Calculated properties

crystal, symmetry, system, method, remark, result, experimental value
Rh2O3(II)-type Fe2O3, Pbcn, -, GGA-PBEsol, doubtful, V/N 8.2 Å3/atom, Fe2O3 (R-3c): volume = 10.06 Å³/atom (diffraction)
As6C6Mn2Ru, P-31m, -, GGA-PBEsol, -, E_f 1.39 eV atom⁻¹, -
ordered Sr0.8Ca0.2S, I4/mmm, valence-band holes, HSE06 + spin-orbit coupling, -, Seebeck coefficient at 300 K and a carrier concentration of 1e+18 cm⁻³ 533 μV/K; Seebeck coefficient at 300 K and a carrier concentration of 1e+19 cm⁻³ 337 μV/K; Seebeck coefficient at 300 K and a carrier concentration of 1e+20 cm⁻³ 160 μV/K; Seebeck coefficient at 300 K and a carrier concentration of 1e+21 cm⁻³ 55 μV/K, -
BaTaS3, P63/mmc, -, r²SCAN + spin-orbit coupling, "The undoped crystal's own electrons and holes change the coefficient by 10 μV/K or more up to 10²¹ per cm³ at 300 K, up to 10²¹ at 600 K and up to 10²¹ at 900 K, and the second set's often at heavier doping and lower temperature too. Those values, of which some even have their sign reversed, hang on the overlap, and on giving electrons and holes the same relaxation time. r2SCAN can close a real gap", a-axis electrical conductivity per relaxation time σ/τ of the undoped material at 300 K 33 ×10¹⁸ per Ω m s; a-axis electrical conductivity per relaxation time σ/τ of the undoped material at 600 K 33 ×10¹⁸ per Ω m s; a-axis electrical conductivity per relaxation time σ/τ of the undoped material at 900 K 32 ×10¹⁸ per Ω m s; undoped conductivity σ along lattice vector c divided by scattering time τ at 300 K 270 ×10¹⁸ per Ω m s; undoped conductivity σ along lattice vector c divided by scattering time τ at 600 K 270 ×10¹⁸ per Ω m s; undoped conductivity σ along lattice vector c divided by scattering time τ at 900 K 260 ×10¹⁸ per Ω m s, -
Zr2Rh5Pt, Pbam, -, r²SCAN, -, number of electrons in occupied 4d states per Zr atom 2.9; DOS-weighted average of E − E_F over occupied Zr 4d states -2.98 eV; number of electrons in occupied 4d states per Rh atom 8.2; DOS-weighted average of E − E_F over occupied Rh 4d states -2.62 eV; number of electrons in occupied 5d states per Pt atom 8.8; DOS-weighted average of E − E_F over occupied Pt 5d states -3.76 eV, -
MnGaAl2, I4/mmm, (101) surface, r²SCAN, -, vacuum work function 4.34 eV, -
Cd8Ge4Sr3, I4/mmm, -, r²SCAN, -, "real part of the dielectric function at 633 nm 3.9; optical dielectric constant (imaginary part, 633 nm) 18", -
PdRhTiZn, I-4m2, -, r²SCAN, -, bare plasma frequency ω_pl 4.45 eV; RMS Fermi velocity 5.60 ×10⁵ m/s; electrical resistivity times electron MFP 14.2 ×10⁻¹⁶ Ω m²; lowest Drude plasma frequency 2.19 eV; maximum plasma frequency 7.06 eV; resistivity × MFP along the best axis 5.71 ×10⁻¹⁶ Ω m², -